DFT results

Formula, Space group, System, Theory, Result, measured
barium niobium oxide (Ba₃Nb₁₆O₂₃), Cmmm, -, r2SCAN, density 6.90 g/cm³; energy above competing phases -6 meV/atom; cohesive energy 6.78 eV/atom; states at Fermi level 0.17 per eV per atom, -
molybdenum beryllium carbide (MoBe₄C₃), P6₃/mmc, -, r2SCAN, density 4.62 g/cm³; energy above competing phases 1 meV/atom; cohesive energy 5.72 eV/atom, -
palladium titanium molybdenum selenide (PdTiMoSe₆), Cm, "2D sheet, 1 monolayer", PBE+D3(BJ), cleavage energy 0.58 J/m², -
magnesium cobalt oxide (MgCoO₂), R-3m, -, r2SCAN+U, computed least direct gap 3.24 eV, -
barium selenide (BaSe), Cmcm, -, QSGW, computed band gap 3.72 eV, BaSe (Fm-3m): band gap 3.7 eV
UON, R-3m, -, r2SCAN+rVV10, largest atomic moment 1.07 μB; magnetisation 0.31 T; lead of parallel spins over the best other order 7 meV per magnetic atom, -
lead tin iodide (PbSn₂I₆), R-3m, -, rev-vdW-DF2, computed band gap 1.78 eV, -
Ca₃Zn₂As₂H₄, R-3m, -, r2SCAN, computed band gap 0.79 eV, -
eskolaite (chromia), -, -, PBE+U, density 5.04 g/cm³, density 5.21 g/cm³ (corundum)
lanthanum lutetium nitride (LaLu₄N₅), R-3m, -, r2SCAN, volume 14.2 Å³ per atom, -
Na-Au compound Na₃Au, Cmme, -, PBEsol, formation energy -0.14 eV per atom, -
europium ruthenium arsenide (EuRu₂As₂), I4/mmm, -, r2SCAN, largest atomic moment 6.82 μB; magnetisation 0.86 T; size of the spin polarisation at Fermi level 32 %; lead of parallel spins over the best other order 10 meV per magnetic atom, "saturation moment per atom 1.352 μB (polycrystal, 2 K, SQUID magnetometry in 10 kOe)"